Computed values

Q: What does r²SCAN+rVV10 give for PmTaBr8 (space group P-1, no. 2) (remark: 4f levels left out)?
A: The computed min. direct gap is 2.20 eV.

Task: estimate the r²SCAN with HSE06 band edges result for Mg(Y) in YInF6 (space group Fm-3m, no. 225) (remark: further charges may be stable).
Answer: FWHM at room temperature of the luminescence from electron capture by a centre of charge 0 0.83 eV

Task: estimate the r2SCAN result for La12Co6Bi (space group Im-3, no. 204).
Answer: saturation magnetisation μ_0M_s 0.012 T and spin polarization at the Fermi level 1 %

Q: What does r2SCAN give for the Mössbauer signal from 121Sb nuclei in CsSb(SO4)F2 (space group Pna2_1, no. 33)?
A: The isomer shift at Sb nuclei (InSb standard) is -6.31 mm/s, the eQV_zz(Sb) is 16.73 mm/s, the Sb-site Vzz is -38.2 ×10²¹ V/m² and the asymmetry parameter η of the Sb EFG tensor is 0.24.

Q: What does r²SCAN+rVV10 give for GeI2Cl2 (space group C2/c)?
A: The magnetic moment per atom is 0.00 μB per atom.

Task: estimate the HSE06 result for Cu2ZnGeSe2S2 (space group Pmn2_1, no. 31).
Answer: computed band gap 1.48 eV
Experiment gives Cu2ZnGeSe2S2 (alloy, I-4) a band gap of 1.69 eV (film, external quantum efficiency edge).

Task: estimate the r²SCAN with HSE06 band edges result for O(i) in YCo3O6 (space group C2/m, no. 12) (in equilibrium with the host's decomposition products) (remark: further charges may be stable).
Answer: defect formation energy of the 0 charge state for EF at the valence band edge 2.40 eV, defect formation energy of the -1 charge state for EF at the valence band edge 4.49 eV and defect formation energy of the -2 charge state for EF at the valence band edge 7.18 eV

Task: estimate the r2SCAN result for CaLaGe2 (space group Amm2, no. 38).
Answer: interband part of Im ε(ω) at a photon energy of 3 eV 18 and interband part of Im ε(ω) at a photon energy of 5 eV 7.5

Task: estimate the r2SCAN result for Ca4Ti3SnSi4O20 (space group P-1, no. 2).
Answer: electronic contribution to the dielectric constant 3.82, ionic permittivity 16.7, index of refraction (n) 1.95, n_max − n_min 0.133, reflectance R (hν < Eg) 0.104 and electronic polarisability 43.3 Å³ per formula unit

Task: estimate the r2SCAN result for CsAc(SO4)2 (space group P2_1/m, no. 11).
Answer: average electron effective mass 0.51 m0

Task: estimate the r²SCAN+rVV10 result for a trigonal Ta2C(0001)/cubic KF(100) junction (remark: this method failed a lab check: work of separation).
Answer: work of separation (WoS) 0.506 J m-2

Q: What does r²SCAN+rVV10 give for Sr(HSeO3)2 (space group P-1, no. 2)?
A: The nearest-neighbour H–O distance is 0.99 Å, the nearest-neighbour Se–O distance is 1.66 Å and the nearest-neighbour Sr–O distance is 2.52 Å.